1. 3R β-CuCNS (R3m): GGA-PBEsol calculated smallest valence-to-conduction band gap at the same k-point 2.419 eV [experiment: CuCNS (rhombohedral beta-CuCNS, R3m): smallest direct gap = 3.84 eV (film, UV-vis absorption)]
2. M'-YTaO4 (P2/c), +2.4% shear strain between [100] and [010]: GGA-PBEsol calculated smallest valence-to-conduction band gap at the same k-point 4.411 eV [experiment: unstrained YTaO4 (C2/c): band gap = 5.0 eV (transmittance)]
3. SnC2N2Se2 (P-1, #2): evGW0@r²SCAN calculated smallest valence-to-conduction band gap at the same k-point 3.703 eV
4. Pb5ZnS3Te3 (P3m1): GGA-PBEsol calculated smallest valence-to-conduction band gap at the same k-point 0.461 eV
5. tin oxide (SnO2) (Fd-3m, #227): HSE06 hybrid DFT calculated smallest valence-to-conduction band gap at the same k-point 3.703 eV [experiment: SnO2 (P42/mnm): band gap = 3.5 eV (n-type electrode)]
6. Ge2TeS3 (C2), -0.5% uniaxial strain along [010]: WC calculated smallest valence-to-conduction band gap at the same k-point 1.715 eV
7. BaCu2GeS4 (P3121), at 3 GPa: r2SCAN meta-GGA calculated smallest valence-to-conduction band gap at the same k-point 1.654 eV [experiment: BaCu2GeS4 (P3121) at ambient pressure: band gap = 2.47 eV (powder)]
8. RaAuSeF (P4/nmm, #129), in the RaAuSF lattice: HSE06 hybrid DFT calculated smallest valence-to-conduction band gap at the same k-point 1.195 eV
9. NaCl-type CdS, +3% biaxial strain in (111), no Poisson relaxation: HSE06 hybrid DFT calculated smallest valence-to-conduction band gap at the same k-point 2.191 eV [experiment: unstrained CdS (P63mc): band gap = 2.42 eV (bulk)]
10. rubidium scandium sulfide (RbScS2) (P-3m1, #164): LDA+SOC calculated smallest valence-to-conduction band gap at the same k-point 1.816 eV
11. InSbS3 (C2/m, #12), +0.5% (100) biaxial strain: DFT-LDA calculated smallest valence-to-conduction band gap at the same k-point 1.063 eV
12. Ag3AsS4 (Pmn21, #31), +2% (100) biaxial strain: TASK calculated smallest valence-to-conduction band gap at the same k-point 1.371 eV